Calculated properties

r2SCAN+rVV10 run on ZnMnIn4S8 (Cm, no. 8) (remark: without LO-TO splitting) finished: maximum zone-center phonon frequency (no LO-TO splitting) = 390 cm⁻¹
PBEsol+DMFT at 600 K with a fixed double counting, paramagnetic run on CoNi2Cu (Fm-3m, no. 225), double counting: fixed, kelvin: 600 finished: paramagnetic DMFT band gap = 0.0 eV, max. long-lived local moment mz (DMFT, PM phase) = 1.70 μ_B, largest instantaneous local magnetic moment along one axis from DMFT = 1.88 μ_B
r2SCAN + spin-orbit coupling run on α-BaCu2S2 finished: intrinsic Seebeck coefficient along the a axis at 900 K = -342 μV/K, Seebeck coefficient along b at zero doping and T = 900 K = -345 μV/K, Seebeck coefficient Sc of the undoped material at 900 K = 458 μV/K
r2SCAN+U shifted to the HSE06 gap run on KUO2(CO3) (P63/mmc) finished: lowest photon energy with direct absorption coefficient α_dir ≥ 1 μm⁻¹ = 4.91 eV, theoretical absorption edge offset above Eg = 1.64 eV, lowest photon energy with direct absorption coefficient α_dir ≥ 10 μm⁻¹ = 7.16 eV, α at 589 nm (direct transitions only) = 0.00 per μm, ideal solar conversion efficiency of a 0.5 micron thick PV cell without phonon-assisted absorption = 0.0 %
r2SCAN + spin-orbit coupling run on CrB-type VB (remark: The undoped crystal's own electrons and holes change the coefficient by 10 μV/K or more up to 10²¹ per cm³ at 300 K, up to 10²¹ at 600 K and up to 10²¹ at 900 K, and the second set's often at heavier doping and lower temperature too. Those values, of which some even have their sign reversed, hang on the overlap, and on giving electrons and holes the same relaxation time. r2SCAN can close a real gap. HSE06 gives these bands no gap) finished: a-axis electrical conductivity per relaxation time σ/τ of the undoped material at room temperature = 250 ×10¹⁸ per Ω m s, a-axis electrical conductivity per relaxation time σ/τ of the undoped material at 600 K = 250 ×10¹⁸ per Ω m s, a-axis electrical conductivity per relaxation time σ/τ of the undoped material at 900 K = 250 ×10¹⁸ per Ω m s, conductivity-to-relaxation-time ratio (undoped, b direction, 300 K) = 380 ×10¹⁸ per Ω m s, conductivity-to-relaxation-time ratio (undoped, b direction, 600 K) = 370 ×10¹⁸ per Ω m s, conductivity-to-relaxation-time ratio (undoped, b direction, 900 K) = 370 ×10¹⁸ per Ω m s
a Pourbaix diagram (r2SCAN+U, with tabulated energies of ions and oxides) run on PbCoSiO4 (P63, no. 173), pH: 7 finished: aqueous decomposition free energy ΔG_pbx at 1.23 V and pH 7 = 0.10 eV atom⁻¹, proportion of atoms other than O and H forming aqueous or gaseous species at 1.23 V and pH 7 = 33 %, volume of O-bearing solid corrosion products normalized to the volume of material consumed (pH 7, 1.23 V) = 0.7
r2SCAN+rVV10 run on Ge2Sb2Se5 (P-3m1, no. 164) finished: averaged Ge self-IFC = 81 N/m, averaged Sb self-IFC = 79 N/m, averaged Se self-IFC = 74 N/m
r2SCAN meta-GGA run on amorphous Mo77Fe23 (remark: a learned potential made the glass; some cells are partly ordered) finished: mass density (ρ) = 9.58 g/cc
r2SCAN+rVV10 run on La6InTe5 (C2/m, no. 12) finished: g(EF) = 0.50 per eV per atom
r2SCAN+U run on LaMnSbO6 (P312) finished: ab-plane effective electron mass = 7.0 mₑ, conduction-band effective mass along c = 9.9 mₑ
r2SCAN+rVV10 run on HgSe, neutral missing Se atom in a sheet, supercell of 32 atoms, under mercury-rich conditions (remark: doubtful: it includes the strain energy of another functional's geometry) finished: formation energy E_f = 0.97 eV
r2SCAN meta-GGA run on La6Fe (Pnma, no. 62) finished: μ_0M_s = 0.089 T, spin polarization at the Fermi level = -3 %
r2SCAN meta-GGA run on La3Pd4Zn4 (Immm), Pd and Zn on each other's sites, charge: 0 finished: energy cost of swapping two nearby atoms = 0.65 eV
HSE06 hybrid DFT run on CaY2Se4 (Cmcm, no. 63) finished: theoretical Eg^dir = 2.14 eV, theoretical band gap in the presence of spin-orbit coupling = 1.66 eV
r2SCAN meta-GGA run on Zr3S (I-4, no. 82) finished: g(EF) = 0.71 per eV per atom
HSE12s run on LaIrSbO6 (P312), neutral F interstitial, 27-atom cell (remark: doubtful) finished: total spin moment per cell = 0.000 μ_B, highest spin moment of any atom = 1.270 μ_B
r2SCAN+rVV10 run on C20H30F6FeP (C2/m) finished: average Bader charge of Fe = 0.93 e, average Bader charge of C = -0.07 e, average Bader charge of P = 4.00 e, average Bader charge of H = 0.05 e, average Bader charge of F = -0.83 e
DFT-LDA run on TaWAl2 (Pm) finished: atomic volume = 15.3 Å^3/atom
r2SCAN+rVV10 run on AuSn2As3 (Cc, no. 9) finished: average Bader volume per Au atom = 27.7 Å^3, average Bader volume per Sn atom = 25.7 Å^3, average Bader volume per As atom = 27.9 Å^3
MEAM (force field) run on Ti7Co6 (R-3m, no. 166) finished: frequency of the lowest Γ-point optical mode (negative values denote imaginary frequencies) = 97.15 cm⁻¹
r2SCAN meta-GGA run on La2BeSiN (P21/m, no. 11) finished: N_5d(EF) of La in states/(eV·La atom) = 0.99, N_4f(EF) of La in states/(eV·La atom) = 0.065, N_3p(EF) of Si in states/(eV·Si atom) = 0.16, N_2p(EF) of N in states/(eV·N atom) = 0.072
r2SCAN+rVV10 run on fluorite-type lead fluoride (111)/thallium(0001) interface (remark: this method failed a lab check: a work of adhesion's change between two substrates) finished: interface separation energy = 0.40 J/m², Wad (capped at 2γ_metal) = 0.40 J/m², θc = 98 deg
r2SCAN meta-GGA run on Rh3VS4 (P-43m, no. 215) finished: imaginary dielectric function ε2 (interband only) at 0.5 eV = 19, imaginary dielectric function ε2 (interband only) at 0.75 eV = 31, imaginary dielectric function ε2 (interband only) at 1 eV = 21, imaginary dielectric function ε2 (interband only) at 1.25 eV = 25, imaginary dielectric function ε2 (interband only) at 1.5 eV = 20, imaginary dielectric function ε2 (interband only) at 2 eV = 7.9
DFT (PBEsol) run on In2Te5 (I4/m, no. 87), -1.5% isotropic strain within the (001) plane finished: frequency of the lowest Γ-point optical mode (negative values denote imaginary frequencies) = 38.23 cm⁻¹
HSE06 hybrid DFT run on Cu2InScO4 (C2/m, no. 12), cell parameters taken from Cu2InAlO4 finished: theoretical Eg^dir = 3.146 eV
r2SCAN+rVV10 run on C10H15Cl2CrO (P-1, no. 2) finished: electron DOS mass mde = 9.7 mₑ, 300 K effective density of conduction-band states NC = 7.6e+20 cm^-3, splitting between the lowest CB and the next like-spin CB = 0.00 eV, energy offset to the CBM of the other spin channel = 0.61 eV, hole density-of-states effective mass = 11 mₑ, hole effective density of states (Nv) at room temperature = 9.6e+20 cm^-3
DFT-LDA run on BSi2As (I-42d, no. 122), +1% isotropic strain within the (100) plane finished: atomic volume = 16.0 Å^3/atom
r2SCAN+rVV10 with HSE06 band edges run on tetragonal tin dioxide (100)/rhombohedral alumina(0001) heterointerface finished: VBM of SnO2 relative to Al2O3 = -1.44 eV, CBM of SnO2 relative to Al2O3 = -6.78 eV
r2SCAN+rVV10 run on paracostibite (CoSbS) finished: bulk modulus K = 127 GPa
HSE06 hybrid DFT run on Sr4Hf4O11 (Amm2, no. 38), cell parameters taken from Sr4Ti4O11 finished: theoretical Eg = 1.74 eV
r2SCAN+rVV10 run on Cs2MnSiSe4 (Fddd, no. 70) finished: energy above hull (E_hull) = 14 meV atom⁻¹, cohesive energy per atom = 3.70 eV atom⁻¹, calculated density = 4.14 g/cc
r2SCAN + spin-orbit coupling run on C12H16N2O12 (P-1) finished: hole-band spin splitting = 0.00 meV, spin-splitting coefficient αVB = 0.00 eV Å, conduction-electron spin splitting = 0.00 meV, k-linear conduction-band spin-splitting coefficient = 0.00 eV Å